Formula & Space group & Method & Result & experimental value \\
\hline
tetragonal Ir2CeB2C & I4/mmm, no. 139 & r2SCAN meta-GGA & permittivity at 633 nm (ε1) 1.9; permittivity at 633 nm (ε2) 22 & - \\
CsTl2AlF6 & R-3m & r2SCAN meta-GGA & electron density of states mass 1.4 m_e; effective density of conduction states at 300 K 4e+19 per cm³; distance to the next conduction band 0.65 eV; hole mass 1.9 m_e; hole density of states mass 11 m_e; effective density of valence states at 300 K 8.9e+20 per cm³ & - \\
monoclinic In4BeSe7 & C2, no. 5 & r2SCAN meta-GGA & density 5.13 g/cm³; energy above competing phases 8 meV/atom; cohesive energy 3.32 eV/atom & - \\
monoclinic Al2SrSi2O8 & C2/c, no. 15 & r²SCAN shifted to the HSE06 gap & refractive index at 589 nm (at 35° from a) 1.56; refractive index at 589 nm (along b) 1.57; refractive index at 589 nm (at 25° from c) 1.58 & refractive index = 1.5871 (at 589 nm, greatest principal value, immersion) \\